First-principles data

Compound; Space group; System; measured; Functional; Remark; Result
Hf3WN6; Pna21; -; -; DFT (r2SCAN); -; calculated minimum vertical gap between the valence and conduction bands 1.74 eV
GaPt5Sb; P4/mmm; -; -; DFT (r2SCAN); metallic, and in good metals electrons carry most of the heat; "Pugh's ductility index (B/G) 2.92; longitudinal sound velocity v_L 4.23 km s⁻¹; transverse acoustic velocity 2.05 km s⁻¹; average sound speed v_avg 2.31 km s⁻¹; characteristic Debye temperature Θ 268 K; lower limit of lattice thermal conductivity 0.71 W/mK"
6H-ZnSe; P63mc; electrons; -; r2SCAN + spin-orbit coupling; -; "absolute Seebeck coefficient S(T = 900 K) at doping level N = 1e+18 cm⁻³ -379 μV/K; absolute Seebeck coefficient S(T = 900 K) at doping level N = 1e+19 cm⁻³ -194 μV/K; absolute Seebeck coefficient S(T = 900 K) at doping level N = 1e+20 cm⁻³ -61 μV/K"
MoGe; P213; -; -; DFT (r2SCAN); -; bulk elastic modulus 201 GPa
Cs2SiP2; Ibam; -; a = 14.127, b = 7.462, c = 6.196 Å (published cell from J. Less-Common Met. 175, on the paper's own axes); DFT (r2SCAN); -; "length of lattice vector a 7.551 angstrom; length of lattice vector b 14.30 angstrom; c-axis length 6.195 angstrom; density 3.535 g/cc; average nearest-neighbor distance ⟨d_NN⟩ 2.772 angstrom; mean interatomic distance between phosphorus and its 2 nearest neighbouring atoms 2.283 angstrom"
AlB2; P6/mmm; +1.2% uniaxial strain along [11-20]; -; SCAN; -; "DOS within ~0.2 eV of E_F 0.123 states/eV per atom; elastic strain energy 1.901 meV per atom; stress along the uniaxial loading direction (positive for tension) 6.637 GPa"
MgGeSe3; Pm; -; -; r2SCAN+rVV10; -; "density 4.45 g/cc; decomposition energy (negative if stable) 60 meV per atom; E_coh 3.52 eV atom⁻¹"
AsNS2Cl6; Immm; -; -; rev-vdW-DF2; -; V/N 24 Å3/atom
FeLi2SiO4; Pmn21; at T = 300 K; -; r2SCAN+U; -; "median free path of the heat carriers 60 nm; κ-weighted median phonon speed 3.5 km s⁻¹; median relaxation time of heat-carrying phonons 14 ps"
NaCeCu2F8; I422; -; -; r2SCAN+U; -; "formation energy relative to the convex hull 5 meV per atom; density 4.68 g/cc"
MnCu6Au2; C2/m; -; -; DFT (r2SCAN); -; "plasma frequency ω_p 5.53 eV; root-mean-square Fermi velocity 6.92 ×10⁵ m/s; λ × ρ_0 11.7 ×10⁻¹⁶ Ω m²; minimum plasma energy ħω_p 5.12 eV; highest plasma frequency ω_p in any direction 5.77 eV; product of bulk resistivity and mean free path (ρ_0λ) along the optimal axis 10.8 ×10⁻¹⁶ Ω m²"
NiSr2TeO6; I4/m; -; -; r2SCAN+U; -; "electron effective mass for density of states calculations 0.40 m_e; N_c at room temperature 6.2e+18 cm^-3; splitting between the lowest CB and the next like-spin CB 0.65 eV; m_h 1.9 m_e; density-of-states mass m_d* for holes 4.5 m_e; N_v at room temperature 2.4e+20 cm^-3"